Computed values

Ge$_4$S$_3$Se (No. 123) by r2SCANh → computed energy gap 0.19 eV
SrEu2NpO6 (C2/m) by r2SCAN → elastic stiffness constant C$_{46}$ 10.9 GPa
RbBa$_2$N$_{15}$ (No. 13) by r2SCAN → ∂E$_g$/∂p -14.9 meV/GPa, computed V(dE_g/dV) 0.48 eV, computed a$_V$ (lowest direct gap) 0.42 eV, bulk modulus of elasticity 32.5 GPa
tantalum carbide (Ta$_3$C) (No. 63), at the lattice parameters of V$_3$C by r2SCAN+rVV10 → computed energy gap 0.00 eV
barium carbide (BaC$_2$) (No. 15) by r2SCAN → first-neighbor distance r(C–C) 1.25 Å, minimum Ba–C interatomic distance 2.96 Å
Mo(110)/ZrO$_2$(001) (tetragonal zirconia structure) stack by r2SCAN+rVV10 with HSE06 band edges → electron barrier height 1.24 eV
alpha-HC(NH$_2$)$_2$SnI$_3$ (No. 38) by r2SCAN → V/N 21.5 A^3/atom; vs experiment: volume = 21.13 Å³/atom (340 K, diffraction)
Rh2O3(II)-type Ga$_2$O$_3$ by r2SCAN+SOC → VB spin splitting 0.00 meV, k-linear spin-splitting coefficient of the valence band 0.00 eV Å, spin-orbit-induced spin splitting in the conduction band 0.00 meV, CB spin-splitting coefficient α 0.00 eV Å
Mn2Ni9Ir (P4/mmm) by r2SCAN → (ρλ)_max (worst transport axis) 13.7 ×10⁻¹⁶ Ω m², transport spin polarization 55 %
magnesium nickel oxide (Mg$_4$NiO$_5$) (No. 12), (100) surface plane, film 4.3 angstroms in thickness by PBEsol+SOC (remark: doubtful: it includes the strain energy of another functional's geometry) → surface formation energy 3.14 J m⁻²
CsTaAs2O8 (C2/m), -0.5% biaxial strain in the (010) plane by HSE06 → longest As–X distance (X = first-shell neighbor) 1.706 Å, strain along the (010) plane normal 0.155 %
scandium gallium aluminum nitride (ScGa$_2$Al$_2$N$_5$) (No. 160), under biaxial strain of -1% in the (0001) plane by HSE12 (remark: without LO-TO splitting) → ω$_{max}$(Γ) 837 cm-1
CeCmPo$_6$ (No. 38) by r2SCAN+rVV10 (remark: One compound that might be among its lowest competing phases, Ce10Po19 (structure by analogy, space group P4_2/n, with 58 atoms in its primitive cell), went uncalculated, so the energy above the hull may be too low) → E_above_hull 0.0 meV per atom
Hf10Ga3Sb3 (P-62m) by r2SCAN → size of the Sb NMR quadrupolar coupling C$_Q$ 128 MHz, Sb NQR frequency ν$_{NQR}$ (highest line) 34.2 MHz
YBS$_3$O$_{12}$ (No. 15), fluorine substituting for oxygen (F$_{\mathrm{O}}$), frac. coords [0.02, 0.11, 0.12], Wyckoff symbol 8f by HSE06 → transition level ε(+1/-1) measured from the VBM 3.43 eV, transition level ε(+1/-1) measured down from the CBM 4.14 eV
lanthanum titanium oxide (La$_3$TiO$_6$) (No. 36) by HSE06 → largest atomic magnetic moment 0.63 μ_B, μ$_{0M}$ 0.07 T
cobalt iridium silicide (CoIr$_2$Si$_6$) (No. 164) by PBEsol → frequency of the lowest Γ-point optical mode (negative values denote imaginary frequencies) 56.84 cm-1, ρ$_{ab}$ (phonon-limited, 300 K) 19.00 uOhm cm, phonon contribution to the c-axis resistivity at 300 K 39.10 uOhm cm, λ 0.613, electronic mean free path ℓ at 300 K 5.932 nm
zinc hafnium chloride (Zn$_2$HfCl$_8$) (No. 12) by r2SCAN+rVV10 → E_above_hull 50 meV per atom, cohesive energy E$_c$ 3.58 eV per atom, mass per unit volume 3.43 g cm⁻³, spin-orbit-corrected formation energy per atom -1.711 eV per atom
Y12Fe2Ni2CuPb (Immm) by r2SCAN → total magnetic moment per atom 0.00 μB/atom
AlCuI$_2$Br$_2$ (No. 5) by r2SCAN+rVV10 → V/N 32.1 A^3/atom
amorphous Ge$_{0.06}$Te$_{0.77}$S$_{0.17}$ by r2SCAN+rVV10 (remark: a learned potential made the glass; the alloy has partly unmixed; this method failed its lab check; its conductivities tend to be low) → Allen-Feldman thermal conductivity at 300 K 0.139 W/(m·K), thermal diffusivity α at 300 K 0.120 mm²/s
AcSbS (No. 129) by r2SCAN+rVV10 → R(450 nm) 30 %, R(550 nm) 37 %, R(633 nm) 51 %, R(650 nm) 55 %
cesium thallium indium bromide (CsTl$_2$In$_3$Br$_6$) (No. 12) by r2SCAN+rVV10 → electron band mass 0.39 mₑ
La$_2$SbTe (No. 166) by r2SCAN+rVV10 → mass per unit volume 6.38 g cm⁻³, decomposition energy ΔE$_d$ (compound minus competing phases) -5 meV per atom, cohesive energy E$_c$ 5.16 eV per atom, density of states at the Fermi level 0.45 per eV per atom
Ta-Co compound Ta$_5$Co (No. 65) by r2SCAN → total magnetic moment per atom 0.13 μB/atom
hafnium molybdenum germanide (HfMoGe) (No. 62) by r2SCAN → ε$_2$^inter(3 eV) 19, ε$_2$^inter(5 eV) 11
zinc tungsten oxide (ZnWO$_4$) (No. 2) by MACE-MPA-0 (machine-learned potential) → V/N 11.6 A^3/atom; vs experiment: ZnWO4 (P2/c): volume = 11.03 Å³/atom (diffraction)
Mg-Co-Sn compound Mg$_2$Co$_3$Sn (No. 166) by r2SCAN → bare Drude plasma energy 4.26 eV, lowest plasmon frequency 15.35 eV, plasmonic FOM (−Re ε/Im ε) at 633 nm 0.17, α$_s$ (opaque sample) 40 %, visible light transmittance of a 10 nm film 25 %, hyperbolic window width 0.00 eV
sodium uranium chloride (NaUCl$_5$) (No. 15) by r2SCAN+U → formation energy per atom -2.06 eV per atom
V-Fe-Pt compound VFePt (No. 63) by r2SCAN → V 3d electron count per atom (filled states) 3.9, centroid of the occupied V 3d PDOS (E$_F$ = 0) -1.84 eV, Fe 3d electron count per atom (filled states) 6.6, centroid of the occupied Fe 3d PDOS (E$_F$ = 0) -3.13 eV, Pt 5d electron count per atom (filled states) 9.0, centroid of the occupied Pt 5d PDOS (E$_F$ = 0) -3.93 eV
cesium samarium zinc telluride (CsSmZnTe$_3$) (No. 63), (010) surface plane, Cs termination above 2 Te by r2SCAN+rVV10 → surface formation energy 0.30 J m⁻²
face-centered cubic Pt by PET-MAD-S 1.6 (machine-learned potential) → V/N 15.4 A^3/atom; vs experiment: volume = 15.09 Å³/atom (diffraction)